Simulation summary

1. CuNiO(SO4) [P-1]: r²SCAN+U maximum on-site magnetic moment 1.69 Bohr magnetons, spontaneous magnetization 0.12 T
2. Cl6CrCs2Ti [C2/m]: r²SCAN+U (remark: the magnetic order is undecided) maximum on-site magnetic moment 3.43 Bohr magnetons, spontaneous magnetization 0.00 T, energy by which FM order is favored over the best competing order -87.1 meV per magnetic atom
3. tetragonal CrF3Rb perovskite: r2SCAN meta-GGA maximum on-site magnetic moment 3.09 Bohr magnetons, spontaneous magnetization 0.00 T, energy by which FM order is favored over the best competing order -6 meV per magnetic atom
4. Al2MnNiO6 [R3]: r²SCAN+U maximum on-site magnetic moment 2.67 Bohr magnetons, spontaneous magnetization 0.13 T, energy by which FM order is favored over the best competing order -3 meV per magnetic atom
5. MnMoN2 [R3m]: r2SCAN meta-GGA maximum on-site magnetic moment 3.83 Bohr magnetons, spontaneous magnetization 0.00 T, energy by which FM order is favored over the best competing order -235 meV per magnetic atom
6. Fe2V4O13 [P-1]: r²SCAN+U maximum on-site magnetic moment 3.86 Bohr magnetons, spontaneous magnetization 0.00 T, energy by which FM order is favored over the best competing order -8.9 meV per magnetic atom
7. Fe3GeTe [P-6m2]: r2SCAN meta-GGA maximum on-site magnetic moment 2.82 Bohr magnetons, spontaneous magnetization 1.14 T, magnitude of the spin polarisation P at the Fermi energy 40 %, energy by which FM order is favored over the best competing order 41 meV per magnetic atom
8. Al3GeRe2 [Amm2]: r2SCAN meta-GGA maximum on-site magnetic moment 0.27 Bohr magnetons, spontaneous magnetization 0.09 T, magnitude of the spin polarisation P at the Fermi energy 62 %, energy by which FM order is favored over the best competing order 5.8 meV per magnetic atom
9. La2Lu2Ni3O9 [C2/m]: r2SCAN meta-GGA maximum on-site magnetic moment 1.61 Bohr magnetons, spontaneous magnetization 0.00 T, energy by which FM order is favored over the best competing order -63.3 meV per magnetic atom
10. CsNiO2 [Cmce]: r2SCAN meta-GGA maximum on-site magnetic moment 1.68 Bohr magnetons, spontaneous magnetization 0.00 T, energy by which FM order is favored over the best competing order -141.8 meV per magnetic atom
11. Cl3CrLi [Cc]: r²SCAN+rVV10 maximum on-site magnetic moment 3.44 Bohr magnetons, spontaneous magnetization 0.47 T, energy by which FM order is favored over the best competing order 7 meV per magnetic atom
12. Fe2KO5Sb [R3]: r²SCAN+U (remark: the magnetic order is undecided) maximum on-site magnetic moment 4.01 Bohr magnetons, spontaneous magnetization 0.42 T
13. sodium ferrite (NaFeO2) [P4_12_12]: DFT (PBE) maximum on-site magnetic moment 3.24 Bohr magnetons, spontaneous magnetization 0.00 T, energy by which FM order is favored over the best competing order -610 meV per magnetic atom [experimental value: NaFeO2 (R-3m): saturation moment per atom 1.25 μB (in a saturating field, pulsed-field magnetization to 25 T); NaFeO2 (β, Pna21): ordered moment 4.2 μB (for Fe, 290 K)]
14. Bi2CuMnO6 [P21/c]: r2SCAN meta-GGA maximum on-site magnetic moment 2.50 Bohr magnetons, spontaneous magnetization 0.20 T, magnitude of the spin polarisation P at the Fermi energy 100 %
15. Ca4Fe4O11 [Pm]: r2SCAN meta-GGA maximum on-site magnetic moment 3.67 Bohr magnetons, spontaneous magnetization 0.00 T, energy by which FM order is favored over the best competing order -179.4 meV per magnetic atom
16. chromium sulfide chloride (CrSCl) [Pmmn]: DFT (PBE) maximum on-site magnetic moment 2.70 Bohr magnetons, spontaneous magnetization 0.49 T, energy by which FM order is favored over the best competing order 0.0 meV per magnetic atom